DFT results

According to PET-OMat-S (machine-learned potential), As2 Co2 Y1 (I4/mmm, no. 139) (remark: without LO-TO splitting) has a highest phonon wavenumber at q = 0 (without LO–TO splitting) of 277 1/cm. At the DFT-r2SCAN level, C2 N1 V6 (P-3m1, no. 164) shows a reflectance (λ = 450 nm) of 56 %, a reflectance (λ = 550 nm) of 57 %, a reflectance (λ = 633 nm) of 57 % and a reflectance (λ = 650 nm) of 57 %. At the r2SCAN+rVV10 level, Ag1 Br6 Rb1 Ru1 (C2, no. 5) shows a net spin moment of 0.00 μB per atom. At the CHGNet 0.3.0 (machine-learned potential) level, wurtzite CdTe (P63mc) (+0.5% uniaxial strain along [0001]) (remark: without LO-TO splitting) shows a highest phonon wavenumber at q = 0 (without LO–TO splitting) of 104 1/cm. In experiments on unstrained CdTe (F-43m), the highest zone-centre phonon is 141 cm⁻¹ (Raman scattering). According to AM05+SOC, scandium antimonide (Pm-3m, no. 221) has an electronic DOS in a window of about ±0.2 eV centered on the Fermi energy of 1.334 states/eV per atom. According to v2-sregTM, the point defect Ce_Sr in cubic strontium titanate (Pm-3m, no. 221) (12.5% Ce) (remark: doubtful: the moment doesn't fit the electron count, so bands are partly filled on this k-mesh) has a total magnetic moment per cell of 0.741 μ_B and a largest local magnetic moment (spin contribution) of 0.894 μ_B. According to r2SCAN+U, the (100) surface of MnGa2O4 (Fd-3m) (ending in half a plane of Mn over 2 O) has an E_surf of 1.31 J/m^2. According to DFT-r2SCAN, CaPt2Ga2 (I4/mmm) has a distance between the nearest platinum and gallium atoms of 2.51 angstrom and a distance between the nearest calcium and gallium atoms of 3.18 angstrom. According to DFT-r2SCAN, Er1 O8 P2 Tb1 (I-4m2, no. 119) has an average volume per atom of 11.8 Å³/atom. At the DFT-r2SCAN level, La3 Ni2 Rh1 Sn3 (P-62m, no. 189) shows an average volume per atom of 22.5 Å³/atom. At the DFT-r2SCAN level, a disordered solid solution of Zr1.25Y3.75Si3 (P6_3/mcm, no. 193) shows a mixing enthalpy ΔH_mix of 64.4 meV per atom, a ΔH_mix/[x(1 − x)] of 0.550 eV per shared site, a mass density of 4.76 g cm⁻³ and a relative volume of mixing ΔV_mix/V_Vegard of -0.6 %. According to r2SCAN+rVV10, a film of AlB2-type YSi2 (10-10) on hexagonal TaS2 (0001) has an ideal work of separation of 0.78 J/m^2, a shortest nearest-neighbour distance across the interface of 2.30 angstrom and a work function of YSi2 minus that of TaS2 of -1.56 eV. At the DFT-r2SCAN level, Hf1 Ni1 Y1 (P4/nmm, no. 129) shows an occupation n_4d per Y atom of 2.1, an Y 4d-band center vs. EF (occupied states) of -1.36 eV, an occupation n_5d per Hf atom of 3.2, a Hf 5d-band center vs. EF (occupied states) of -1.90 eV, an occupation n_3d per Ni atom of 8.8 and a Ni 3d-band center vs. EF (occupied states) of -2.29 eV. According to DFT-r2SCAN, Ca5 Sn2 (Cccm, no. 66) has a mass density of 3.19 g cm⁻³, an energy above the lowest-energy combination of other phases of 50 meV per atom, a cohesive energy of 3.03 eV atom⁻¹ and a total density of states (TDOS) at EF of 0.17 per eV per atom. According to r2SCAN+rVV10, glassy Al2O3–La2O3 (80 mol% Al2O3, 20 mol% La2O3) (remark: a learned potential made the glass) has a mean Z*_Al of 2.71 e, a mean Z*_La of 3.95 e and a mean Z*_O of -1.97 e. According to r2SCAN+rVV10, glassy (Nb2O5)0.449(TiO2)0.333(ZrO2)0.217 (remark: a learned potential made the glass) has a ρ of 4.460 g cm⁻³, a Young's modulus of 86.108 GPa, an avg. CN of cations of 5.740, a mean bond length ⟨d⟩ of 1.987 angstrom and an energy of formation from the elements of -3.046 eV atom⁻¹.